In the laboratory, CePO4 (P21/c, 24 atoms per cell, diffraction) shows a unit cell volume of 299.5 Å³.
According to lab measurements, CeCuGe (P63/mmc, Z = 2, diffraction) has a unit cell volume of 125.8 Å³.
In the laboratory, RbLiBi2Mo4O16 (C2/c, Z = 4, diffraction) shows a unit cell volume of 1346 Å³.
According to lab measurements, C (rhombohedral graphite, R-3m, hexagonal axes, 6 atoms per cell) has a unit cell volume of 52.47 Å³.
In the laboratory, KLaTiO4 (P4/nmm, 14 atoms per cell, 298 K, X-ray powder diffraction) shows a unit cell volume of 198.8 Å³.
In the laboratory, Nb4SiSb2 (tetragonal V4SiSb2-type, I4/mcm, 28 atoms per cell, single crystal, 160 K, single-crystal XRD) shows a unit cell volume of 527.9 Å³.
In the laboratory, TiO2 (P42/mnm, Z = 2, diffraction) shows a unit cell volume of 62.45 Å³.
In the laboratory, Na2ZnP2O7 (P42/mnm, 48 atoms per cell, diffraction) shows a unit cell volume of 607.1 Å³.
According to lab measurements, Ba6Nd2Ti4O17 (P63/mmc, Z = 2, diffraction) has a unit cell volume of 930.9 Å³.
In the laboratory, Zr (P63/mmc, 2 atoms per cell) shows a unit cell volume of 46.56 Å³.
In the laboratory, In7Te10 (R32, hexagonal axes, Z = 6, diffraction) shows a unit cell volume of 3623 Å³.
In the laboratory, CsHo2Ag3Te5 (Cmcm, Z = 4, 293 K, diffraction) shows a unit cell volume of 1360 Å³.
In the laboratory, KDy2Cl7 (P21/c, 40 atoms per cell, diffraction) shows a unit cell volume of 1106 Å³.
According to lab measurements, Tb (hcp, P63/mmc, 2 atoms per cell, single crystal, 293 K, X-ray diffraction) has a unit cell volume of 64.24 Å³.
In the laboratory, SrN2O6 (Pa-3, 36 atoms per cell, diffraction) shows a unit cell volume of 476.4 Å³.
In the laboratory, Cr3C2 (Pnma, 20 atoms per cell, diffraction) shows a unit cell volume of 180.4 Å³.